Sr-La-Mg compound Sr2LaMg9 (R-3m, no. 166) by r²SCAN => Mg–Mg nearest-neighbor distance 3.05 Å, nearest-neighbour La–Mg distance 3.62 Å, nearest-neighbour Sr–Mg distance 3.64 Å
DyNiSi2 (Cmcm) by r²SCAN (remark: metallic, and in good metals electrons carry most of the heat) => ratio of bulk to shear moduli (K/G) 1.82, compressional wave velocity 5.68 km s⁻¹, transverse elastic wave velocity vt 3.20 km s⁻¹, mean acoustic wave velocity 3.56 km s⁻¹, Debye characteristic temperature 420 K, minimum phonon thermal conductivity 1.1 W m⁻¹ K⁻¹
(0 0 1)-oriented C2H4LiO5P surface (P21/c, no. 14), H termination above H (out of HO), O (out of HO), H, C, a half layer of O, P, a half layer of O, C, H (out of HO), O (out of HO), LiO and H by r2SCAN+rVV10 => outward displacement of the outermost H atoms relative to the slab centre 0.07 Å
VHf2Se6 (P-31m) by r2SCAN+rVV10 => average volume per atom 23.7 Å³ per atom
Na4Au2SbAs (Amm2, no. 38) by r2SCAN with spin–orbit coupling => valence-band spin-splitting energy 0.00 meV, spin-orbit-induced spin splitting in the conduction band 5 meV, conduction-band spin-splitting coefficient α 0.24 eV Å
LiBa3PtO6 (lithium barium platinum oxide) (R-3c, no. 167) by r²SCAN => barium 5d density of states at the Fermi energy per eV per barium atom 0.088, platinum 5d density of states at the Fermi energy per eV per platinum atom 2.28, oxygen 2p density of states at the Fermi energy per eV per oxygen atom 0.62
Ti2V2C3 (titanium vanadium carbide) (C2/m, no. 12), (3 1 -1) facet by r2SCAN+rVV10 => workfunction 4.22 eV
V10Si6C (P-31m, no. 162) by r²SCAN => vanadium 3d density of states at the Fermi energy per eV per vanadium atom 1.10, silicon 3p density of states at the Fermi energy per eV per silicon atom 0.073, carbon 2p density of states at the Fermi energy per eV per carbon atom 0.034
SrY2PdO5 (strontium yttrium palladium oxide) (P4/mbm, no. 127) by r²SCAN (remark: has imaginary modes; without LO-TO splitting) => maximum zone-center phonon frequency (no LO-TO splitting) 746 1/cm
Mn-Ga-Al compound MnGaAl2 (I4/mmm, no. 139) by r²SCAN => Al–Al nearest-neighbor distance 2.72 Å, nearest-neighbour Mn–Ga distance 2.72 Å
C12H8ClNO5S (P-1, no. 2) by r2SCAN+rVV10 => average volume per atom 10.8 Å³ per atom
CaGa2Se4 (calcium gallium selenide) (I422, no. 97), gallium-site vacancy (V_Ga), at the defect's most favorable μ limit by r2SCAN+rVV10 with HSE06 band edges => E_f(q = +2, EF = E_VBM) 1.15 eV, E_f(q = +1, EF = E_VBM) 1.53 eV, E_f(q = -1, EF = E_VBM) 3.18 eV, E_f(q = -2, EF = E_VBM) 4.14 eV, E_f(q = -3, EF = E_VBM) 5.83 eV
Ba-Pt-Zn compound Ba4PtZn3 (Pmm2, no. 25) by r²SCAN => barium 5d density of states at the Fermi energy per eV per barium atom 1.13, platinum 5d density of states at the Fermi energy per eV per platinum atom 0.15, zinc 3d density of states at the Fermi energy per eV per zinc atom 0.006
amorphous Fe71Ni18Ta11 by r²SCAN (remark: a learned potential made the glass) => material density 9.364 g/cm3, average number of nearest neighbors per atom 12.697, average bond distance 2.616 Å, energy of formation ΔEf 0.082 eV per atom
α-SnSe, sheet, 2-layer by HSE => surface electron affinity χ 3.34 eV [lab value: SnSe (orthorhombic (GeS-type, Pnma)): surface electron affinity 4.03 eV ((100) face, photoemission plus optical absorption)]
NaNiAl3Cl12 (sodium nickel aluminum chloride) (P21/c, no. 14) by r2SCAN+U+rVV10 => electric field gradient Vzz at Na -0.39 ×10²¹ V/m², EFG asymmetry parameter η at the Na site 0.48, abs(CQ) for Na 0.971 MHz, Na NQR frequency ν_NQR (highest line) 0.504 MHz, electric field gradient Vzz at Ni -1.23 ×10²¹ V/m², EFG asymmetry parameter η at the Ni site 0.85
Ca-Ir-Zn-Sn compound Ca2Ir2Zn3Sn (Cm, no. 8) by r²SCAN => G-modulus 26.1 GPa, Young's modulus 68.6 GPa, lateral contraction ratio ν 0.31, D_calc 8.08 g/cm3, bulk modulus 58.4 GPa, universal elastic anisotropy (AU) 1.2
CsCdAsSe3 (P21/c, no. 14) by r2SCAN+rVV10 => number of electrons in occupied 5p states per Cs atom 6.0, centroid of the occupied Cs 5p PDOS (E_VBM = 0) -7.89 eV, number of electrons in occupied 4d states per Cd atom 10, centroid of the occupied Cd 4d PDOS (E_VBM = 0) -7.81 eV, number of electrons in occupied 4s states per As atom 1.8, centroid of the occupied As 4s PDOS (E_VBM = 0) -10.40 eV
Ti-Ta compound Ti3Ta (Pmm2, no. 25) by r²SCAN => plasma energy 3.97 eV, root-mean-square Fermi velocity 3.03 ×10⁵ m/s, electrical resistivity times electron MFP 10.3 ×10⁻¹⁶ Ω m², lowest plasma frequency ωp 3.34 eV, largest principal value of ωp 4.47 eV, ρ × λ (best axis) 8.07 ×10⁻¹⁶ Ω m²
NaCeCl4 (sodium cerium chloride) (P-1, no. 2) by r2SCAN+U => average QTAIM atomic volume of Na 9.9 Å³, average QTAIM atomic volume of Ce 19.9 Å³, average QTAIM atomic volume of Cl 33.3 Å³
Rb2LiSb (rubidium lithium antimonide) (Cmcm, no. 63) by r2SCAN+rVV10 => VB1–VB2 splitting 0.00 eV
kyawthuite (BiSbO4) by r²SCAN => strongest IR peak position 373 1/cm, intensity of the strongest IR band 988 km/mol, total infrared absorption intensity 5706 km/mol, maximum polar-mode LO frequency ωLO 750 1/cm
Hf-Fe-Al compound HfFe4Al8 (I4/mmm, no. 139) by r²SCAN => B0 132 GPa
Cr-Pt compound Cr3Pt5 (P4/mmm, no. 123), at the lattice parameters of V3Pt5 by GGA-PBEsol => net spin moment 0.09 μB per atom
Ba2ScO3F (I4mm, no. 107), oxygen on the fluorine site (O_F) by HSE (remark: further charges may be stable) => acceptor ionization energy (−1/0) 0.71 eV, trap depth Ec − Et (−1/0) 4.33 eV
PbCuAsO4 (P-1, no. 2) by r²SCAN => enthalpy of formation -1.23 eV per atom
C6H6NO6P (P21, no. 4) by r2SCAN+rVV10 => B0 17 GPa
AgScF4 (P21/c) by r²SCAN => number of electrons in occupied 4d states per Ag atom 9.9, centroid of the occupied Ag 4d PDOS (E_VBM = 0) -1.13 eV, number of electrons in occupied 3d states per Sc atom 1.0, centroid of the occupied Sc 3d PDOS (E_VBM = 0) -5.30 eV, number of electrons in occupied 2p states per F atom 5.6, centroid of the occupied F 2p PDOS (E_VBM = 0) -4.53 eV
HfTiF6 (hafnium titanium fluoride) (Fm-3m, no. 225) by r2SCAN+U => average volume per atom 17.5 Å³ per atom
Y3GaN (yttrium gallium nitride) (Pm-3m, no. 221), (1 1 0) facet, a half layer of Y termination above YGaN by r²SCAN => surface formation energy 1.34 J/m²
aluminum nitride (10-10) (P63mc) covered by RbErS2(10-11) (R-3m) by r2SCAN+rVV10 with HSE06 band edges (remark: 4f levels left out) => VBO (RbErS2 relative to AlN) 0.0678 eV, CBO (RbErS2 relative to AlN) -2.41 eV
Cu3AsS4 (P-43m, no. 215) by r²SCAN => electron-phonon interaction constant λel-ph 0.25, percentage of the electron-phonon coupling constant λ from the three lowest branches 12 %, superconducting transition temperature 0.00 K, Tc (anisotropic) 0.00 K, renormalized Sommerfeld coefficient γ0(1 + λep) 5.7 mJ/(K² mol of formula units), total DOS at the Fermi level (both spins) 0.24 per eV per atom